rock-salt TaC (Fm-3m): calculated and measured properties

Entropy at 300 K
- experiment: 10.1 cal/(mol K) (standard entropy, 298 K)
- experiment: 42.4 J/(mol K) (standard entropy, B1, 298 K)
- experiment: 10.11 cal/(mol K) (standard entropy, 298 K)
- experiment: 42.258 J/(mol K) (standard entropy, 298 K)
- calculated, LDA: 41.22 J/(K mol TaC)
- calculated, PBE: 43.24 J/(K mol TaC)
- calculated, PET-OMAD-S (machine-learned potential): 46.72 J/(K mol TaC)
- calculated, PBEsol: 40.78 J/(K mol TaC)

Lattice thermal conductivity at 300 K
- experiment: 22 W/(m K) (thermal conductivity, fcc)
- experiment: 21.9 W/(m K) (thermal conductivity)
- experiment: 22.19 W/(m K) (thermal conductivity)
- calculated, r2SCAN: 150 W/(m K)

Bulk modulus
- experiment: 330 GPa (298 K, isothermal)
- experiment: 344 GPa (room-temperature experiment of Brown et al. 1966)
- experiment: 283 GPa (rock salt, single crystal, from measured single-crystal elastic constants)
- calculated, HSE06: 353.3 GPa
- calculated, r2SCAN+D3(BJ)-ATM: 345.8 GPa
- calculated, LDA: 360.6 GPa
- calculated, PBE: 326.6 GPa
- calculated, optB88-vdW: 324.9 GPa
- calculated, HSEsol: 367 GPa
- calculated, r2SCAN: 340.7 GPa
- calculated, PBE+D3: 341 GPa
- calculated, PBE0: 355 GPa
- calculated, WC: 343 GPa
- calculated, vdW-DF3-opt2: 336 GPa
- calculated, RPBE: 314 GPa
- calculated, SevenNet-0 (machine-learned potential): 318.8 GPa
- calculated, OFR2: 337 GPa